Computed values

Within r²SCAN, wolframite-type O4ScTa is found to have an electronic contribution to the dielectric constant of 4.66, a frequency of the lowest-lying optic mode at the zone centre of 116 cm^-1 and a highest Γ-point phonon frequency including LO–TO splitting of 835 cm^-1. Within r²SCAN, o-PSi is found to have an electronic contribution to the dielectric constant of 8.47. Within r²SCAN, B2FrO6Ta [Pmn2_1] is found to have an electronic contribution to the dielectric constant of 3.30, a frequency of the lowest-lying optic mode at the zone centre of 26 cm^-1, a highest Γ-point phonon frequency including LO–TO splitting of 1525 cm^-1, a mean polar phonon frequency of 137 cm^-1 and an ε_ionic of 10.3. Within r²SCAN, rock-salt NaCl [Fm-3m] is found to have an electronic contribution to the dielectric constant of 2.43. Measurements on NaCl (Fm-3m) find an electronic permittivity of 2.32. Within r²SCAN, brannerite-type MgO6V2 is found to have an electronic contribution to the dielectric constant of 4.67, a lowest optical phonon frequency of 158 cm^-1, a highest Γ-point phonon frequency including LO–TO splitting of 1014 cm^-1 and an inverse effective dielectric constant (1/ε∞ − 1/ε_0) of 0.144. Within r²SCAN, AcBr4I2La [Pm] is found to have an electronic contribution to the dielectric constant of 4.29. the calcium palladium titanium oxide Ca2PdTiO6 [C2/m] was studied in r²SCAN, where its electronic contribution to the dielectric constant equals 6.48, its frequency of the lowest-lying optic mode at the zone centre equals -191 cm^-1 and its highest Γ-point phonon frequency including LO–TO splitting equals 743 cm^-1. As2Ba3O8 [R-3m] was studied in r²SCAN, where its electronic contribution to the dielectric constant equals 3.29, its frequency of the lowest-lying optic mode at the zone centre equals 50 cm^-1 and its highest Γ-point phonon frequency including LO–TO splitting equals 890 cm^-1. brannerite-type CdO6V2 [C2/m] was studied in r²SCAN, where its electronic contribution to the dielectric constant equals 5.38, its lowest optical phonon frequency equals 115 cm^-1, its highest Γ-point phonon frequency including LO–TO splitting equals 969 cm^-1, its highest principal index of refraction equals 2.46 and its maximum principal-axis Born charge Z* for V equals 6.90 e. AsS2Tl [R-3m] was studied in r²SCAN, where its electronic contribution to the dielectric constant equals 18.93. Within r²SCAN, BrFSn [Aem2] is found to have an electronic contribution to the dielectric constant of 4.77. the potassium lithium beryllium fluoride KLiBe2F6 [I4] was studied in r²SCAN, where its electronic contribution to the dielectric constant equals 1.71. Within r²SCAN, the scandium molybdenum oxide ScMoO4 [C2/m] is found to have an electronic contribution to the dielectric constant of 6.47, a frequency of the lowest-lying optic mode at the zone centre of 39 cm^-1, a highest Γ-point phonon frequency including LO–TO splitting of 871 cm^-1 and a mean polar phonon frequency of 45 cm^-1. Ga2As2Te5 [P-3m1] was studied in r²SCAN, where its electronic contribution to the dielectric constant equals 25.01. As2O6S [P2_12_12] was studied in r²SCAN, where its electronic contribution to the dielectric constant equals 3.24. Within r²SCAN, CsAuS [Cmcm] is found to have an electronic contribution to the dielectric constant of 4.10, a frequency of the lowest-lying optic mode at the zone centre of 27 cm^-1 and a highest Γ-point phonon frequency including LO–TO splitting of 342 cm^-1. Na3O4P [Pnma] was studied in r²SCAN, where its electronic contribution to the dielectric constant equals 2.30, its lowest optical phonon frequency equals 60 cm^-1, its highest Γ-point phonon frequency including LO–TO splitting equals 1113 cm^-1 and its inverse effective dielectric constant (1/ε∞ − 1/ε_0) equals 0.309. Within r²SCAN, BiIS [P3m1] is found to have an electronic contribution to the dielectric constant of 8.36. Within r²SCAN, alpha-GaLiO2 [R-3m] is found to have an electronic contribution to the dielectric constant of 3.46, a lowest optical phonon frequency of 213 cm^-1, a highest Γ-point phonon frequency including LO–TO splitting of 681 cm^-1 and an inverse effective dielectric constant (1/ε∞ − 1/ε_0) of 0.223. In experiments on GaLiO2 (Pna21), the electronic permittivity is 2.93 (along b, by spectroscopic ellipsometry). Within HSE, the radium titanium oxide RaTiO3 [P6_3/mmc] is found to have an electronic contribution to the dielectric constant of 4.05, a frequency of the lowest-lying optic mode at the zone centre of -181 cm^-1 and a highest Γ-point phonon frequency including LO–TO splitting of 695 cm^-1. Within r²SCAN, the strontium magnesium indium nitride SrMg2In2N4 [Cm] is found to have an electronic contribution to the dielectric constant of 6.42, a lowest optical phonon frequency of 78 cm^-1, a highest Γ-point phonon frequency including LO–TO splitting of 694 cm^-1 and a vibrational frequency of strontium moving in phase with its own copies of 119 cm^-1. Within HSE, Hg3Ta2F12 [C2/m] is found to have an electronic contribution to the dielectric constant of 2.22, a frequency of the lowest-lying optic mode at the zone centre of 16 cm^-1 and a highest Γ-point phonon frequency including LO–TO splitting of 703 cm^-1. Within r²SCAN, the rubidium tantalum oxide Rb3TaO4 [P-1] is found to have an electronic contribution to the dielectric constant of 2.62. OsSTe [Pmn2_1] was studied in r²SCAN, where its electronic contribution to the dielectric constant equals 15.63, its frequency of the lowest-lying optic mode at the zone centre equals 100 cm^-1, its highest Γ-point phonon frequency including LO–TO splitting equals 367 cm^-1 and its inverse effective dielectric constant (1/ε∞ − 1/ε_0) equals 0.0163.